CrPd9Cu2 in P4/mmm by r2SCAN with spin–orbit coupling → anisotropy constant K -0.35 MJ/m³, magnetocrystalline anisotropy energy -0.37 meV per magnetic atom
PtAu2CrO6 in P21/c by r2SCAN+U → volumetric mass density 9.57 g/cm3, formation energy ΔEcp relative to the most competing phases 29 meV/atom, density of states at the Fermi level 0.26 per eV per atom
Mn3Co8Si5 in No. 221 by PBEsol+DMFT at 600 K with a fixed double counting → minimum of the magnetic-ion character at the VBM and at the CBM (DMFT, 0 if gapless or if the gap is set by a wide band) 0.00 %
Tl2BiSbTe4 in No. 10, 121Sb Mössbauer spectroscopy by r2SCAN+rVV10 → isomeric shift of Sb referred to InSb -6.77 mm/s
WRh2Al in No. 123, (100) biaxial strain, ε = -1% by SCAN → V/N 13 Å3/atom
Sc6Si2Se3S in No. 12 by DFT-r2SCAN → bare conduction-electron plasma energy Ep 3.81 eV, unscreened plasma energy (minimum over polarisation directions) 3.34 eV, lowest volume plasmon energy Ep 17.77 eV, solar absorptivity of the opaque material 58 %, T_lum (film thickness 10 nm) 40 %, width of the energy range where the principal components of Re ε differ in sign 0.00 eV
dolerophanite (copper oxysulfate) by RPBE → ΔHf -0.8 eV atom⁻¹; vs measured: formation enthalpy = -1.188 eV/atom (powder, 298.15 K, HCl solution calorimetry)
Td-WTe2/GaSe monolayer by r2SCAN+rVV10 → unrelaxed work of adhesion 0.228 J m-2, interfacial separation d_int 3.548 Å, contact work function 4.430 eV, E_vac(with sheet) − E_vac(without sheet) 0.012 eV
PdSb2(100)/LaSe(100) interface by r2SCAN+rVV10 → interface separation energy 1.49 J m-2, shortest nearest-neighbour distance across the interface 2.80 Å, interfacial contact potential 2.31 eV
zinc-blende BeSe in F-43m by r2SCAN+rVV10 → E_coh 4.24 eV atom⁻¹; vs measured: cohesive energy = 725 kJ/mol (heats of formation)
LiSrN in No. 131, T = 600 K by DFT-r2SCAN → median mean free path of heat carriers 14 nm, median phonon group velocity (heat-carrying modes) 2.8 km s⁻¹, median phonon lifetime (heat-carrying modes) 5.6 ps
C9H22ClNO6 in No. 2 by r2SCAN+rVV10 → calculated direct gap Eg^dir 6.15 eV
Fe66B12P22 metallic glass by DFT-r2SCAN (remark: a learned potential made the glass) → specific mass 6.78 g/cm3
Pb3VBr2Cl6 in No. 12 by r2SCAN+U+rVV10 shifted to the HSE06 gap → principal refractive index at 589 nm (axis inclined 31° to c) 2.06, index of refraction along b at a wavelength of 589 nm 2.11, 589 nm refractive index along an indicatrix axis inclined at 29° to a 2.20
Bi2Ga2AlSb5 in No. 160 by DFT (LDA) (remark: doubtful: it includes the strain energy of another functional's geometry) → ΔHf 0.1 eV atom⁻¹
SrCaCuSi3 in No. 69 by DFT-r2SCAN → lightness (L*) 69, CIELAB red-green coordinate a* 1, yellowness (b*) -3, colour coordinate C* (CIELAB) 3
La4SiTeSe2 in No. 10 by r2SCAN+rVV10 → zz component of the Si electric-field-gradient tensor in its principal axis system 0.24 ×10²¹ V/m², ηQ(Si) 0.91, zz component of the Te electric-field-gradient tensor in its principal axis system -2.65 ×10²¹ V/m², ηQ(Te) 0.79
AlAg in No. 187, superlattice with 1/1 periodicity by DFT-r2SCAN → Debye temperature ΘD from the average sound velocity 313.8 K
MgZnBiSbN4 in No. 7, (001) biaxial strain, ε = +2% by mTASK → median optical transition energy E_med 5.825 eV
K2Ca2(SO4)3 in P212121 by DFT-r2SCAN → calculated bandgap 6.5 eV
Rb3K2OsO6 in No. 12 by DFT-r2SCAN → Rb 4p orbital occupancy per atom 5.9, rubidium 4p band centre (filled states only, valence band top at zero) -11.85 eV, K 3p orbital occupancy per atom 5.9, potassium 3p band centre (filled states only, valence band top at zero) -13.75 eV, Os 5d orbital occupancy per atom 4.8, osmium 5d band centre (filled states only, valence band top at zero) -6.12 eV
PbSn2ZnS4 in No. 10, constrained to the PbSn2ZnSe4 lattice by DFT-PBEsol → electronic density of states near the Fermi level (within about 0.2 eV) 0.042 states/eV per atom
CaPt4Ge12 in No. 204 by DFT-r2SCAN → ε″ (interband, 0.5 eV) 137, ε″ (interband, 0.75 eV) 72, ε″ (interband, 1 eV) 58, ε″ (interband, 1.25 eV) 31, ε″ (interband, 1.5 eV) 15, ε″ (interband, 2 eV) 12
Ag2CuSn in No. 47 by DFT-PBEsol → calculated bandgap 0.0 eV
ZrAuIn in No. 186 by DFT-PBEsol → c33 128.7 GPa, c44 59.39 GPa, isotropic Poisson ratio (VRH) 0.294, polycrystalline longitudinal sound velocity 4.115 km s⁻¹, transverse sound velocity vt of the polycrystalline aggregate 2.224 km s⁻¹, Debye temperature ΘD from the average sound velocity 270.5 K
C7H4Cl4FGaO in No. 11 by r2SCAN+rVV10 → V/N 15 Å3/atom; vs measured: volume = 16.12 Å³/atom (123 K, diffraction)
Ba2MoF8 in No. 12 by r2SCAN+U → calculated direct gap Eg^dir 1.90 eV
BaAg2Al2 in P4/nmm by DFT-r2SCAN → barium 5d density of states at the Fermi energy per eV per barium atom 0.74, silver 4d density of states at the Fermi energy per eV per silver atom 0.067, aluminum 3p density of states at the Fermi energy per eV per aluminum atom 0.86
BaCuZnP2 in No. 12 by DFT-r2SCAN → barium 5d density of states at the Fermi energy per eV per barium atom 0.12, copper 3d density of states at the Fermi energy per eV per copper atom 0.26, zinc 3d density of states at the Fermi energy per eV per zinc atom 0.022, phosphorus 3p density of states at the Fermi energy per eV per phosphorus atom 0.48
BaAg2TiS4 in I222, electrons by HSE06 with spin–orbit coupling → thermopower at 900 K for a doping level of 1e+18 cm⁻³ -718 uV/K, thermopower at 900 K for a doping level of 1e+19 cm⁻³ -532 uV/K, thermopower at 900 K for a doping level of 1e+20 cm⁻³ -337 uV/K, thermopower at 900 K for a doping level of 1e+21 cm⁻³ -165 uV/K
Ba2CaBi2 in No. 36, calcium antisite on the barium site (Ca_Ba), Wyckoff site 4a, (x, y, z) = (0, 0.04, 0), atomic chemical potentials minimizing the defect formation energy by r2SCAN+rVV10 with HSE06 band edges → defect formation energy at the valence band maximum (q = 0) 0.27 eV
Tl3TaSeS3 in No. 160 by r2SCAN+rVV10 → single-crystal elastic constant C11 36.2 GPa, single-crystal elastic constant C12 18.7 GPa, single-crystal elastic constant C13 25.2 GPa, single-crystal elastic constant C33 34.2 GPa, single-crystal elastic constant C44 16.2 GPa, single-crystal elastic constant C14 -5.9 GPa